Computed values

Formula; Symmetry; Method; Volume [Å³/atom]; experiment
Ni2 Pt1 Si4; #166; r2SCAN; 13.6; -
SnCGeSi5; Pmm2; rev-vdW-DF2; 19.4; -
Ag2 Al1 Cu1; #99; r2SCAN; 15.1; -
Cu2 O1; #74; r2SCAN; 13.0; Cu2 O1 (Pn-3m): volume = 12.96 Å³/atom (diffraction)
Rb2 S7 Sb4; #14; HSEsol; 28.0; volume = 28.39 Å³/atom (diffraction)
Al1 B4 Mg1; #71; PBEsol+D3; 8.7; -
Al1 As2 Cs2 Rb1; #72; r²SCAN+rVV10; 35.2; -
alunite (KAl₃(SO₄)₂(OH)₆); -; revPBE+D3; 9.4; volume = 9.32 Å³/atom (diffraction)
Co1 Ga2 O6 Pt1; #166; r²SCAN+U; 10.8; -
Ba2 Ga7 In1; #115; r2SCAN; 23.3; -
Ru3 Sn7; #229; PET-MAD (a learned potential that was trained on r²SCAN), at its own relaxed structure and not DFT's; 20.6; volume = 20.46 Å³/atom (293 K, diffraction)
Ca1 Ni1 Y1; #63; r2SCAN; 27.2; -
Hf2SiN4; Pmma; r2SCAN; 11.6; -
Li2Sr2N; R-3m; vdW-DF3-opt2; 26.8; -
F5 Mn2; #2; HSE06; 13.6; -
MnRh12Pt3; P4/mmm; r2SCAN; 14.0; -
Be3 Cd1 Se7 Zn3; #160; r2SCAN; 21.1; -
Pd2Ag5; C2/m; r2SCAN; 16.5; -
Cd2 Ge1; #225; LDA; 22.0; -
Hf2 La2 O5 S2; #139; r2SCAN; 17.8; -
MgAu2GeSe4; I-4; r²SCAN+rVV10; 25.0; -
La8Mg3AgSi8; P4/m; r2SCAN; 25.4; -
K1 Mg2 Rb1 Sb2; #99; PBEsol; 32.4; -
InGaS2; P63mc; r²SCAN+rVV10; 23.9; -
Be1 Fe1 Si1; #43; r2SCAN; 9.6; -
MgC2; P42/mnm; r2SCAN; 12.7; -
Ge1 Pt1 W1; #129; LDA; 15.7; -
Ga1 Sn1 Sr1 Zn2; #44; PBEsol; 21.4; -
Ga3AlSb2As2; Amm2; MACE-MPA-0 (machine-learned potential); 26.6; -
Hf1 Mg1 P2 Ti2; #107; r2SCAN; 16.3; -
MnIr2; P-3m1; r2SCAN; 13.9; -
C2 Co1 Ta4; #63; revTPSS; 13.0; -